Simulation summary

With GGA-PBEsol, we obtain for HfZrO$_{4}$ (HZO) (P-4m2) a static permittivity of 55.3. Experiment gives Hf0.5Zr0.5O2 (ferroelectric orthorhombic, Pca21) a static permittivity of 40 (film, 10 nm, C-V measurement).
Calculations on BaMg$_{2}$Ag$_{4}$Si$_{2}$ (P4/mmm) with r²SCAN yield a net moment of 0.00 μB/atom.
Calculations on ZrTe (zirconium monotelluride) (P6$_{3}$/mmc) with r²SCAN yield a shear modulus of 56 GPa and a Young's modulus of 141 GPa.
With r2SCAN+rVV10, we obtain for AgHgCl$_{4}$ (P2$_{1}$/c) a density of 4.99 g/cm³, an energy above competing phases of 30 meV/atom, a cohesive energy of 2.21 eV/atom and a states at Fermi level of 0.19 per eV per atom.
Calculations on NiPdSb (P4/nmm) with GGA-PBE yield a density of 9.50 g/cm³, an energy above competing phases of 36 meV/atom, a cohesive energy of 3.99 eV/atom and a states at Fermi level of 0.77 per eV per atom.
With r²SCAN, we obtain for defect chalcopyrite cadmium gallium telluride an electronic permittivity of 8.71.
With r²SCAN, we obtain for Zr$_{3}$Te$_{3}$SeS (R-3m) a net moment of 0.00 μB/atom.
Calculations on Hg$_{5}$H$_{2}$ClF$_{2}$ (C2/m) with r2SCAN+rVV10 yield a width of the hyperbolic range of photon energy of 4.16 eV, a chroma C* of 2, a lightness L* of 74, a redness a* of 1, a yellowness b* of 2 and a least plasma energy over polarisations of 0.38 eV.
With WC, we obtain for rock-salt zirconium nitride (-0.75% (001) biaxial strain) a lowest optical phonon at the zone centre (negative if imaginary) of 490.5 cm⁻¹.
With PET-OMat-S (machine-learned potential), we obtain for HfNbCSi (P4/mmm) a volume of 15.1 Å³/atom.
With RPBE, we obtain for a neutral N vacancy (site 2 of 8) in Ge4SnSiN8 (P1) (28-atom cell) a calculated gap between filled and empty levels of 0.000 eV.
With HSE, we obtain for Tl2TeCl6 (Fm-3m) a calculated band gap of 3.10 eV.
Calculations on LaBr (lanthanum monobromide) (Pm-3m) with GGA-PBE yield a density of 6.67 g/cm³, an energy above competing phases of 274 meV/atom, a cohesive energy of 3.90 eV/atom and a states at Fermi level of 0.67 per eV per atom.
Calculations on TaPt$_{3}$S$_{6}$Se$_{2}$ (P2/m) with PBE+D3(BJ) yield an energy of formation of -0.54 eV/atom.
With r²SCAN, we obtain for CuCr$_{2}$Se$_{2}$SCl (P4$_{1}$) a density of 4.82 g/cm³ and an energy above competing phases of 6 meV/atom.
With r2SCAN+rVV10, we obtain for potassium manganese oxide (KMnO2) (Pmn21, orthorhombic) a largest atomic moment of 3.18 μB, a magnetisation of 0.00 T and a lead of parallel spins over the best other order of -75 meV per magnetic atom.